First-principles data

* ScCu$_{2}$InO$_{4}$ [P$\bar{3}$m1]: MACE-MPA-0 (machine-learned potential) Voigt–Reuss–Hill shear modulus 36.15 GPa, E$_{VRH}$ 98.79 GPa, second-order elastic constant C$_{11}$ 175.5 GPa, second-order elastic constant C$_{12}$ 71.13 GPa, second-order elastic constant C$_{13}$ 86.01 GPa, second-order elastic constant C$_{33}$ 316.1 GPa
* 2H-LiNbS$_{2}$ [P6$_{3}$/mmc]: PBEsol Voigt–Reuss–Hill shear modulus 62.97 GPa, E$_{VRH}$ 152.6 GPa, second-order elastic constant C$_{11}$ 204.6 GPa, second-order elastic constant C$_{12}$ 54.07 GPa, second-order elastic constant C$_{13}$ 40.00 GPa
* 2H-aluminum nitride: PBEsol Voigt–Reuss–Hill shear modulus 120.2 GPa, E$_{VRH}$ 300.8 GPa, second-order elastic constant C$_{11}$ 380.9 GPa, second-order elastic constant C$_{12}$ 136.3 GPa, second-order elastic constant C$_{13}$ 106.1 GPa [experiment: shear modulus = 131 GPa (ceramic, average over several tests, plate impact tests), Young's modulus = 340 GPa (98% AlN ceramic), C11 = 411 GPa (wurtzite, single crystal, Brillouin scattering), C12 = 149 GPa (wurtzite, 298 K), C13 = 99 GPa]
* ordered LiBr$_{0.75}$Cl$_{0.25}$ [Pm$\bar{3}$m]: PBEsol Voigt–Reuss–Hill shear modulus 19.93 GPa, E$_{VRH}$ 49.01 GPa, max. Γ phonon freq. (computed cell) 240.1 cm⁻¹, enthalpy of mixing ΔH$_{mix}$ from the Fm$\bar{3}$m end members LiCl and LiBr 10.91 meV atom⁻¹, polycrystalline Poisson's ratio ν (Hill average) 0.229, longitudinal sound velocity v$_{l}$ (polycrystalline) 4.137 km s⁻¹
* BaMg$_{2}$As$_{2}$ [C2/m]: PET-OMAD-S (machine-learned potential) Voigt–Reuss–Hill shear modulus 32.51 GPa, E$_{VRH}$ 79.19 GPa, max. Γ phonon freq. (computed cell) 286.7 cm⁻¹, polycrystalline Poisson's ratio ν (Hill average) 0.218, longitudinal sound velocity v$_{l}$ (polycrystalline) 4.628 km s⁻¹, polycrystalline transverse sound velocity 2.780 km s⁻¹
* chalcopyrite LiGaTe2 [I-42d], at 1 GPa: PET-OMAD-S (machine-learned potential) Voigt–Reuss–Hill shear modulus 13.09 GPa, E$_{VRH}$ 34.75 GPa, second-order elastic constant C$_{11}$ 44.70 GPa, second-order elastic constant C$_{12}$ 25.76 GPa, second-order elastic constant C$_{13}$ 28.74 GPa, second-order elastic constant C$_{33}$ 46.72 GPa
* MgCu2 [Fd-3m]: PET-OMAD-S (machine-learned potential) Voigt–Reuss–Hill shear modulus 44.20 GPa, E$_{VRH}$ 114.7 GPa, second-order elastic constant C$_{11}$ 138.9 GPa, second-order elastic constant C$_{12}$ 72.54 GPa, second-order elastic constant C$_{44}$ 53.54 GPa, polycrystalline Poisson's ratio ν (Hill average) 0.298 [experiment: shear modulus = 36 GPa (Voigt average from measured stiffnesses), C11 = 123 GPa, C12 = 71.7 GPa, C44 = 42.3 GPa]
* SrLa$_{2}$S$_{2}$Se$_{2}$ [Cc]: SevenNet-0 (machine-learned potential) Voigt–Reuss–Hill shear modulus 22.48 GPa, E$_{VRH}$ 59.38 GPa, polycrystalline Poisson's ratio ν (Hill average) 0.320
* HfZr$_{2}$S$_{6}$ [P$\bar{3}$m1]: MACE-MPA-0 (machine-learned potential) Voigt–Reuss–Hill shear modulus 58.34 GPa, E$_{VRH}$ 142.2 GPa, second-order elastic constant C$_{11}$ 271.6 GPa, second-order elastic constant C$_{12}$ 50.11 GPa, second-order elastic constant C$_{13}$ 8.10 GPa, second-order elastic constant C$_{33}$ 137.8 GPa
* CsCl-type cesium iodide: r²SCAN Voigt–Reuss–Hill shear modulus 7.52 GPa, E$_{VRH}$ 18.74 GPa, second-order elastic constant C$_{11}$ 24.34 GPa, second-order elastic constant C$_{12}$ 6.30 GPa, second-order elastic constant C$_{44}$ 6.65 GPa [experiment: shear modulus = 7.3 GPa (CsCl type), Young's modulus = 18 GPa, C11 = 24.46 GPa (CsCl type, single crystal, 298 K), C12 = 6.7 GPa (300 K), C44 = 6.2 GPa (single crystal, 293 K, ultrasonic)]
* Zn3HgSTe3 [Pmm2]: PET-OMat-S (machine-learned potential) Voigt–Reuss–Hill shear modulus 19.98 GPa, E$_{VRH}$ 52.04 GPa
* calcite-type aluminum orthoborate [R$\bar{3}$c]: PET-OMAD-S (machine-learned potential) Voigt–Reuss–Hill shear modulus 133.2 GPa, E$_{VRH}$ 328.3 GPa, second-order elastic constant C$_{11}$ 493.2 GPa, second-order elastic constant C$_{12}$ 143.2 GPa, second-order elastic constant C$_{13}$ 85.54 GPa, second-order elastic constant C$_{33}$ 295.3 GPa
* Li3Au [Fm-3m]: PET-OMAD-S (machine-learned potential) Voigt–Reuss–Hill shear modulus 12.13 GPa, E$_{VRH}$ 32.80 GPa, second-order elastic constant C$_{11}$ 40.55 GPa, second-order elastic constant C$_{12}$ 35.14 GPa, second-order elastic constant C$_{44}$ 28.75 GPa, polycrystalline Poisson's ratio ν (Hill average) 0.352
* TiSiC$_{2}$ [P$\bar{4}$m2], (110) in-plane biaxial strain of -2.4%: PBEsol Voigt–Reuss–Hill shear modulus 56.51 GPa, E$_{VRH}$ 155.0 GPa, strain-induced change in total energy 8.182 meV atom⁻¹, half-trace of the in-plane stress tensor (compression negative) -4.797 GPa, polycrystalline Poisson's ratio ν (Hill average) 0.372
* NiRhAl$_{2}$ [P4/mmm]: PET-OMAD-S (machine-learned potential) Voigt–Reuss–Hill shear modulus 72.31 GPa, E$_{VRH}$ 190.4 GPa, second-order elastic constant C$_{11}$ 245.1 GPa, second-order elastic constant C$_{12}$ 119.5 GPa, second-order elastic constant C$_{13}$ 155.9 GPa, second-order elastic constant C$_{33}$ 202.1 GPa
* Lu2HfB6 [R-3m]: PET-OMAD-S (machine-learned potential) Voigt–Reuss–Hill shear modulus 178.1 GPa, E$_{VRH}$ 416.8 GPa, max. Γ phonon freq. (computed cell) 757.1 cm⁻¹, enthalpy of mixing ΔH$_{mix}$ from the P6/mmm end members LuB$_{2}$ and HfB$_{2}$ 6.589 meV atom⁻¹, polycrystalline Poisson's ratio ν (Hill average) 0.170, longitudinal sound velocity v$_{l}$ (polycrystalline) 6.497 km s⁻¹
* Sr$_{2}$HfPbO$_{6}$ [Fm$\bar{3}$m]: PBEsol Voigt–Reuss–Hill shear modulus 74.71 GPa, E$_{VRH}$ 192.3 GPa, second-order elastic constant C$_{11}$ 290.5 GPa, second-order elastic constant C$_{12}$ 80.16 GPa, second-order elastic constant C$_{44}$ 59.25 GPa
* MgAl2GeN4 [I-4]: PET-OMAD-S (machine-learned potential) Voigt–Reuss–Hill shear modulus 98.98 GPa, E$_{VRH}$ 250.0 GPa, second-order elastic constant C$_{11}$ 252.8 GPa, second-order elastic constant C$_{12}$ 137.4 GPa, second-order elastic constant C$_{13}$ 136.1 GPa, second-order elastic constant C$_{33}$ 258.2 GPa
* Pd3Lu [Pm-3m]: PET-OMAD-S (machine-learned potential) Voigt–Reuss–Hill shear modulus 72.45 GPa, E$_{VRH}$ 187.8 GPa, second-order elastic constant C$_{11}$ 209.9 GPa, second-order elastic constant C$_{12}$ 124.8 GPa, second-order elastic constant C$_{44}$ 103.4 GPa, polycrystalline Poisson's ratio ν (Hill average) 0.296
* NaO4Re [I41/a]: PET-OMAD-S (machine-learned potential) Voigt–Reuss–Hill shear modulus 12.62 GPa, E$_{VRH}$ 32.87 GPa, second-order elastic constant C$_{11}$ 46.99 GPa, second-order elastic constant C$_{12}$ 10.70 GPa, second-order elastic constant C$_{13}$ 21.72 GPa, second-order elastic constant C$_{33}$ 49.50 GPa
* Mg8Pb3Si [Pm-3m]: PBEsol Voigt–Reuss–Hill shear modulus 26.06 GPa, E$_{VRH}$ 65.07 GPa, max. Γ phonon freq. (computed cell) 287.5 cm⁻¹, enthalpy of mixing ΔH$_{mix}$ from the Fm$\bar{3}$m end members Mg$_{2}$Pb and Mg$_{2}$Si 16.32 meV atom⁻¹, polycrystalline Poisson's ratio ν (Hill average) 0.248, longitudinal sound velocity v$_{l}$ (polycrystalline) 4.084 km s⁻¹
* InGaSb2 [Cm]: PET-OMat-S (machine-learned potential) Voigt–Reuss–Hill shear modulus 21.61 GPa, E$_{VRH}$ 54.72 GPa, polycrystalline Poisson's ratio ν (Hill average) 0.266, H$_{V}$ (empirical estimate) 3.263 GPa
* TaNbC2 [C2/m]: PET-OMat-S (machine-learned potential) Voigt–Reuss–Hill shear modulus 173.2 GPa, E$_{VRH}$ 435.1 GPa, polycrystalline Poisson's ratio ν (Hill average) 0.256, longitudinal sound velocity v$_{l}$ (polycrystalline) 6.960 km s⁻¹, polycrystalline transverse sound velocity 3.985 km s⁻¹, Debye temperature from elastic constants 586.7 K
* alpha-germanium monotelluride, under an applied pressure of 3 GPa: PBEsol Voigt–Reuss–Hill shear modulus 44.06 GPa, E$_{VRH}$ 106.6 GPa, second-order elastic constant C$_{11}$ 130.2 GPa, second-order elastic constant C$_{12}$ 24.33 GPa, second-order elastic constant C$_{13}$ 40.82 GPa [experiment: GeTe (R3m) at ambient pressure: shear modulus = 20 GPa (resonant ultrasound spectroscopy at room temperature), Young's modulus = 50.9 GPa (resonant ultrasound spectroscopy at room temperature)]